First-principles data

According to GGA-PBE, ordered Hg0.5Zn0.5S in P3m1 has an enthalpy of formation of -0.5 eV atom⁻¹.
According to GFN1-xTB (tight binding), ordered Ga0.5Al0.5P in P-4m2 (biaxially strained by +3.6% in the (110) plane) has a V/N of 23 Å³/atom.
At the r²SCAN level, KMn2CuP2 in P4/nmm shows a density of 4.10 g cm⁻³, an energy relative to competing phases of -19 meV/atom and a cohesive energy of the solid of 3.51 eV atom⁻¹.
According to r²SCAN, Sc2OsPt in Fm-3m has a net magnetization of 0.0 μB per atom.
According to GGA-PBEsol, α-quartz SiO2 in P3121 has a lowest zone-center optical phonon frequency (negative if imaginary) of 121.5 1/cm, a mean κ_lat (T = 300 K) of 5.140 W/(m·K), a lattice thermal conductivity perpendicular to the c axis at 300 K of 4.047 W/(m·K), a phonon thermal conductivity along the c-axis at 300 K of 7.326 W/(m·K) and a direction-averaged lattice contribution to the thermal conductivity at 300 K with every element isotopically pure of 5.151 W/(m·K). When it is measured, the thermal conductivity is 8.8 W/(m K) (quartz, 283 K), the thermal conductivity is 6.82 W/(m K) (quartz, single crystal, in the basal plane, 273 K) and the thermal conductivity is 11.1 W/(m K) (quartz, single crystal, along c, 311 K, natural mineral).
At the GGA-PBEsol level, antifluorite Li2Se (biaxially strained by +2% in the (111) plane) shows a lowest zone-center optical phonon frequency (negative if imaginary) of 263.4 1/cm, a mean κ_lat (T = 300 K) of 8.081 W/(m·K), a lattice thermal conductivity perpendicular to the c axis at 300 K of 7.875 W/(m·K), a phonon thermal conductivity along the c-axis at 300 K of 8.493 W/(m·K) and a direction-averaged lattice contribution to the thermal conductivity at 300 K with every element isotopically pure of 8.614 W/(m·K).
According to HSE06 multiphonon and radiative capture coefficients in Shockley-Read-Hall statistics, the lithium–oxygen pair in a film of Ga18In18N36 that is 4 nm thick has a log10 of the nonradiative SRH lifetime of -8.74 s.
According to r2SCAN+U, CoO2 in Cmcm has a V/N of 10 Å³/atom. In experiments on CoO2 (Cm), the volume is 10.12 Å³/atom (diffraction).
According to MACE-MPA-0+D3(BJ) (machine-learned potential), the WZ AlAs(11-20) surface (film thickness 8.0 Å) has a γ_surf of 0.8 J m-2.
According to r²SCAN, CrB-type VB in Cmcm has a lowest zone-center optical phonon frequency (negative if imaginary) of 286.7 1/cm.
At the GGA-PBEsol level, Ruddlesden-Popper Ba2SnO4 (3 GPa) shows a harmonic mean of the directional hole effective masses of 1.560 m0.
At the PBE+D3(BJ) level, a freestanding sheet of WSeTe in P-3m1 (1 layer thick) shows a cleavage energy of 0.6 J m-2.
At the HSEsol level, TiSi2C3 in I-4m2 shows a calculated minimum vertical band gap of 1.640 eV.
According to r²SCAN, HfNbN in P3m1 has a density of states within about 0.2 eV of the Fermi energy of 0.219 states/eV per atom, a mean Fermi velocity ⟨v_F⟩ of 4.053 10⁵ m/s, an isotropic shear modulus μ (Hill approximation) of 122.4 GPa, an E_VRH of 310.8 GPa, a C11 of 405.9 GPa and a C12 of 143.0 GPa.
At the PBE0 level, NaLaHf2O6 in P4/mmm (9 GPa) shows a calculated minimum vertical band gap of 6.095 eV.
According to r²SCAN, interstitial H in YRe2BC in Cmcm has a binding energy for single-H insertion of -0.61 eV, a ΔV on adding one H atom of 3.9 Å3 and a ΔM_tot of the cell on adding one H atom of 0.00 Bohr magnetons.
At the GGA-PBEsol level, MgZnSi2O6 in C2/c (+2.25% shear strain between [100] and [010]) (remark: doubtful) shows a harmonic mean of the directional hole effective masses of 4.725 m0.
According to PBEsol with independent particles and HSE06's gap, Ca3BeTiN4 in Pnna (gap: HSE06, wavelength: 589, thickness: 500) has a polarization-dependent absorption edge shift of 0.11 eV, an α(589 nm) of 0.00 per μm, an IPA optical dielectric constant of 5.68 and an Abbe's number of 17.0.
According to LDA, AuAg2Sb in P3m1 (remark: doubtful) has a mean Fermi velocity ⟨v_F⟩ of 11.39 10⁵ m/s.
At the GGA-PBEsol level, CaNi2Si2 in I4/mmm shows an electrical resistivity of a square nanowire 8 nm wide at 300 K of 21.5 μΩ·cm.
At the LAK level, zinc-blende GaSb in F-43m (-3% uniaxial strain along [001]) shows a V/N of 30 Å³/atom.
According to GGA-PBEsol, Ta2MoN3 in P-6m2 has a V/N of 10 Å³/atom.
At the r²SCAN level, GdScFe4 in F-43m (12 GPa) (remark: not the ground state) shows a density of states within about 0.2 eV of the Fermi energy of 0.896 states/eV per atom, a spin polarization around the Fermi energy of -43.65 % and a max. atomic spin moment m_s of 6.554 Bohr magnetons.
According to PET-OMAD-S (machine-learned potential), Zn4SeS3 in P-43m has a v_t (polycrystal) of 2.661 km s⁻¹ and a Θ_D (elastic) of 326.4 K.
At the r²SCAN level, BaCaAu2Ge2 in P-3m1 shows a bulk modulus B_0 of 59 GPa.
At the GGA-PBEsol level, HfNbSi in P3m1 (remark: without LO-TO splitting) shows a highest optical phonon frequency at Γ of 408 1/cm.
At the r²SCAN level, glaserite-type Tl2MoO4 shows a density of 6.83 g cm⁻³, an energy relative to competing phases of 9 meV/atom and a cohesive energy of the solid of 4.69 eV atom⁻¹.
According to GGA-PBE, PrIr4B4 in P42/n has a density of 13.36 g cm⁻³, an energy relative to competing phases of -58 meV/atom and a DOS at E_F of 0.29 per eV per atom.
At the revPBE+D3(BJ) level, tetragonal CsAuI3 perovskite shows a conduction-band effective mass of 0.15 m0.
According to GGA-PBEsol, Ru2Ir in P-3m1 has a cell parameter a of 2.677 Å, a cell parameter along the c axis of 6.568 Å, a density of 16.06 g cm⁻³ and a mean NN distance of 2.645 Å.
At the PBEsol+DMFT at 600 K level, MgCrO2 in C2/m (double counting: following, kelvin: 600) shows a percentage of magnetic-ion-derived states at the poorer edge of the DMFT gap E_g, reported as 0 if E_g is zero or set by a wide band of 76 % and a DMFT lasting moment m averaged over the Cr sites of 3.8 Bohr magnetons.
At the PET-OMat-S (machine-learned potential) level, bcc V shows a bulk modulus B_0 of 166 GPa. As measured, it has a bulk modulus of 157 GPa (bcc, 298 K).